First-principles data

According to r2SCAN+rVV10, InGaTe₅ (I-4) (temperature: 300) has a lattice contribution to the c-axis thermal conductivity at room temperature from Boltzmann transport theory at the r2SCAN level of 2.96 W m-1 K-1. According to r²SCAN, LiBi(CO₃)₂ (R-3) has a principal component of the electric field gradient at the lithium site of -0.023 ×10²¹ V/m², a ηQ(Li) of 0.00, a modulus of the lithium nuclear quadrupole coupling e²Qq/h of 0.022 MHz, a highest NQR transition frequency for Li of 0.011 MHz, a principal component of the electric field gradient at the bismuth site of -5.01 ×10²¹ V/m² and a ηQ(Bi) of 0.00. According to r2SCAN+rVV10, a film of CuZn(110) on barium fluoride (111) (remark: this method failed a lab check: a work of adhesion's change between two substrates) has a work of interfacial separation per unit area of 0.41 J m-2, a work of adhesion (capped at twice the metal surface energy) of 0.41 J m-2 and a contact angle of 138 degrees. At the r²SCAN level, KMgPCl₆ (P312) ((10-10) plane strained biaxially by +3.6%) shows a minimum optical phonon frequency ω_min at the Γ point (imaginary modes negative) of 44.81 cm⁻¹, an average high-frequency dielectric constant of 2.970 and a directionally averaged long-wavelength refractive index of 1.724. At the r²SCAN level, Ni₇Ir₃Si₄ (C2/m) shows a Fermi-level density of states of 0.57 per eV per atom. At the r²SCAN level, Mg₃Se₂S (Immm) shows a Se 4p orbital occupancy per atom of 5.4, a selenium 4p band centre (filled states only, valence band top at zero) of -2.07 eV, a S 3p orbital occupancy per atom of 5.5 and a sulfur 3p band centre (filled states only, valence band top at zero) of -2.43 eV. At the r2SCAN+rVV10 level, amorphous Si85O9H6 at 2.171 g/cm³ (remark: a learned potential made the glass) shows a pressure P of -1.3 GPa. At the r2SCAN+rVV10 level, K₂Li₂TiSe₄ (I-42m) shows a modulus of the lithium nuclear quadrupole coupling e²Qq/h of 0.060 MHz, a highest NQR transition frequency for Li of 0.032 MHz, a principal component of the electric field gradient at the titanium site of 0.53 ×10²¹ V/m², a ηQ(Ti) of 0.00, a modulus of the titanium nuclear quadrupole coupling e²Qq/h of 3.18 MHz and a highest NQR transition frequency for Ti of 0.681 MHz. At the r2SCAN+SOC level, orthorhombic ZnSb (Pbca) (remark: The undoped crystal's own electrons and holes change the coefficient by 10 μV/K or more up to 10¹⁹ per cm³ at 600 K and up to 10¹⁹ at 900 K, and the second set's often at heavier doping and lower temperature too. Those values, of which some even have their sign reversed, hang on the gap, and on giving electrons and holes the same relaxation time. r2SCAN usually makes a gap too narrow. HSE06 gives these bands a gap of 0.57 eV) shows an intrinsic thermopower at room temperature with a scattering rate proportional to the density of states of 185 uV/K, an intrinsic thermopower at 600 K with a scattering rate proportional to the density of states of 127 uV/K and an intrinsic thermopower at 900 K with a scattering rate proportional to the density of states of 109 uV/K. At the PET-OMAD-S (machine-learned potential) level, BaSnS₂ (Pm) shows a Voigt–Reuss–Hill shear modulus of 21.10 GPa, a Young's modulus (Voigt–Reuss–Hill average) of 53.71 GPa, a Hill-averaged Poisson ratio of 0.273, a longitudinal wave speed cL in a polycrystal of 3.706 km s⁻¹, a transverse sound velocity vt of the polycrystalline aggregate of 2.071 km s⁻¹ and a ΘD (elastic) of 228.8 K. When BaSnS2 (monoclinic, P21/c) is measured, the Debye temperature is 198 K (powder, calorimetric, heat capacity). According to r2SCAN with HSE06 band edges, the Li_Cd defect in Ba₂Cu₂Cd₂S₅ (C2/m) (at the allowed chemical potentials that minimize its formation energy) (remark: further charges may be stable) has an energy of defect formation with the Fermi level at the gap centre of -0.25 eV. According to HSE, Sr₃ZnGe₂O₈ (P-3m1) has a calculated smallest direct gap of 5.22 eV and a calculated band gap in the presence of spin-orbit coupling of 5.14 eV. According to r2SCAN+rVV10, Ba₂RhSb (Amm2) has a principal component of the electric field gradient at the rhodium site of -14.3 ×10²¹ V/m², a ηQ(Rh) of 0.02, a principal component of the electric field gradient at the antimony site of -6.24 ×10²¹ V/m², a ηQ(Sb) of 0.28, a modulus of the antimony nuclear quadrupole coupling e²Qq/h of 82.0 MHz and a highest NQR transition frequency for Sb of 24.2 MHz. According to r²SCAN, Pd₂Se (C2/c) has a V/N of 16.5 Å3/atom. According to r²SCAN, YCuAu (P-6m2) has an ε2^inter(3 eV) of 8.1 and an ε2^inter(5 eV) of 3.3. At the r2SCAN+SOC level, Sr₄Se₃S (P2/c) shows a split-off energy Δso of 0.34 eV, a spin-orbit-induced spin splitting in the valence band of 0.00 meV, a k-linear spin-splitting coefficient of the valence band of 0.00 eV Å, a spin splitting of the conduction band of 0.00 meV and a k-linear conduction-band spin-splitting coefficient of 0.00 eV Å. At the MACE-MPA-0 (machine-learned potential) level, In₃Al₂BP₆ (P3m1) shows a C44 of 27.17 GPa, a Hill-averaged Poisson ratio of 0.341, a calculated Vickers hardness (empirical relation) of 4.244 GPa, a longitudinal wave speed cL in a polycrystal of 5.600 km s⁻¹, a transverse sound velocity vt of the polycrystalline aggregate of 2.750 km s⁻¹ and a ΘD (elastic) of 327.4 K. At the r2SCAN+SOC level, Ag₂MgSiSe₃S (Cm) shows a S (undoped, highest-σ direction, 900 K) of -391 uV/K, an intrinsic Seebeck coefficient along the second most conductive axis at 900 K of -644 uV/K and an intrinsic S at T = 900 K along the principal axis with the smallest σ of -715 uV/K. At the an estimate of Ce³⁺'s light (PBEsol ΔSCF and a learned potential's force constants) level, Ca3PI3 (I4132) shows an estimated Ce³⁺ Stokes shift of 0.32 eV and an estimated FWHM of each of the two Ce³⁺ emission bands at room temperature of 220 meV. At the HISS level, Ga substituting for Si (site 5 of 6) in Ti3VSi8 (C2) (1 in 24) shows a DOS within ~0.4 eV of EF of 0.198 states/eV per atom. According to r²SCAN, YBiO₃ (R3c) has a mean coefficient of linear thermal expansion at 100 K of 3.6 ppm/°C, a mean coefficient of linear thermal expansion at 200 K of 2.7 ppm/°C, a mean coefficient of linear thermal expansion at room temperature of 2.1 ppm/°C, a mean coefficient of linear thermal expansion at 400 K of 1.8 ppm/°C, a mean coefficient of linear thermal expansion at 500 K of 1.7 ppm/°C and a mean coefficient of linear thermal expansion at 700 K of 1.5 ppm/°C. According to the study of a defect (r2SCAN+rVV10, against HSE06's band edges), the Ti_Sb defect in SbS₂ (C2/m) has a mid-gap defect formation energy in the most favourable chemical-potential limit of 1.66 eV. According to r2SCAN+D3(BJ), 1T-HfSe2 (P-3m1) has an average κL at room temperature of 8.767 W m-1 K-1, a 300 K lattice thermal conductivity (LTC) transverse to the c axis of 12.08 W m-1 K-1, a lattice contribution to the c-axis thermal conductivity at room temperature of 2.132 W m-1 K-1 and a Tr(κL)/3 at room temperature with zero isotopic mass variance of 8.866 W m-1 K-1. According to GGA-PBEsol, Cd2PbS2Te (I-4m2) has a minimum optical phonon frequency ω_min at the Γ point (imaginary modes negative) of 11.95 cm⁻¹. At the r2SCAN+U level, MgNiO2 (R-3m) shows a bulk modulus of 189 GPa. At the r2SCAN+rVV10 level, SbTe₅ (P2/m) shows a ħω_p (intraband, unscreened) of 5.94 eV, a minimum unscreened ħω_p over polarizations of 1.96 eV, a lowest bulk plasmon energy of 5.70 eV, a −ε1/ε2 at 633 nm of 1.2, an αs (opaque sample) of 20 % and a luminous transmittance T_lum for a 10 nm thin film of 16 %. At the HSE level, the (1 0 0) face of SrMgTiPt₂ (I-4m2) (6.4 Å thick film) (remark: doubtful: it includes the strain energy of another functional's geometry) shows a γ_surf of 1.14 J m-2. According to HSE, the (Ta_W + Vac_W) complex in 2H-tungsten(IV) sulfide (P6₃/mmc) has a transition level ε(-2/-1) measured from the VBM of 0.69 eV and a transition level ε(-2/-1) measured down from the CBM of 0.81 eV. At the r²SCAN level, Ta₄Ru₅Al (P4/mmm) shows a product of resistivity and electron mean free path along the least favourable axis of 42.8 ×10⁻¹⁶ Ω m² and a current spin polarization of -2 %. According to HSE, the Agᵢ defect in glassy La₂Hf₂O₇ (averaged over sites) (remark: this method missed its lab check; a learned potential made the glass; often inside a band) has a +2 → +3 charge transition level above the valence band top, atoms fixed in the relaxed structure of charge state +2 of -0.43 eV, an E_CBM − ε_vert(+2→+3) of 5.78 eV, a +1 → +2 charge transition level above the valence band top, atoms fixed in the relaxed structure of charge state +1 of -0.23 eV and an E_CBM − ε_vert(+1→+2) of 5.58 eV. At the r²SCAN level, MgTiPtCu (F-43m) shows an electronic density of states N(EF) with SO coupling of 0.71 per eV per atom and an atomization energy per atom with SOC of 4.41 eV atom⁻¹. According to r²SCAN, Ti₈Al₄C₃O (P-3m1) has an average volume of titanium atoms by Bader partitioning of 10.3 Å³, an average volume of aluminum atoms by Bader partitioning of 21.7 Å³, an average volume of carbon atoms by Bader partitioning of 12.7 Å³ and an average volume of oxygen atoms by Bader partitioning of 10.4 Å³.